a (112̄0)-oriented Ga₂NP surface (R3m) (7.0 Å thick layer) was studied in DFT-PBEsol, where its surface energy equals 0.57 J/m².
Al₂C₂TiW₃ (P3m1) was studied in DFT-PBEsol, where its bulk modulus equals 200 GPa.
Within DFT-HSE06, ZrRhSb (F-43m) is found to have a calculated least direct gap of 2.51 eV and a calculated band gap with spin-orbit coupling of 1.50 eV.
KH (Fm-3m) was studied in DFT-PBE, where its volume equals 23.1 Å³ per atom. Experimentally, KH (Fm-3m) has a volume of 23.15 Å³/atom (diffraction).
Within r2SCAN+rVV10, AsBrTh (Pmmn) is found to have a volume of 33.1 Å³ per atom.
Within DFT-r2SCAN, NaLiF2 (Pna21) is found to have a density of 2.71 g/cm³ and a cohesive energy of 4.12 eV/atom.
Au₇CaSi₂ (Cmmm) was studied in DFT-r2SCAN, where its density equals 13.45 g/cm³, its energy above competing phases equals 0 meV/atom, its cohesive energy equals 3.83 eV/atom and its states at Fermi level equals 0.24 per eV per atom.
Within r2SCAN+rVV10, B₂BaHfO₆ (R3̄) is found to have a density of 5.61 g/cm³, an energy above competing phases of -14 meV/atom and a cohesive energy of 7.11 eV/atom.
AuMn₂Rh (I4/mmm) was studied in DFT-r2SCAN, where its volume equals 14.9 Å³ per atom.
Within PET-OMat-S (machine-learned potential), Ga₂La (P6/mmm) is found to have a formation energy of -0.70 eV per atom. Experimentally, Ga2La (P6/mmm) has a formation enthalpy of -207 kJ/mol (298.15 K, liquid gallium solution calorimetry).
Within DFT-r2SCAN, AgBaF₄ (Cmc2₁) is found to have a density of 5.28 g/cm³, an energy above competing phases of 12 meV/atom and a cohesive energy of 4.15 eV/atom.
Within DFT-PBEsol, CaCuO₂ (P4/mmm) (at p = 20 GPa) is found to have a lowest optical phonon at the zone centre (negative if imaginary) of 153.8 cm⁻¹, a resistivity from phonons at 300 K (in the basal plane) of 2.769 μΩ cm, a resistivity from phonons at 300 K (along c) of 99.03 μΩ cm, an electron-phonon coupling constant λ of 0.093 and an electrons' mean free path at 300 K of 42.86 nm.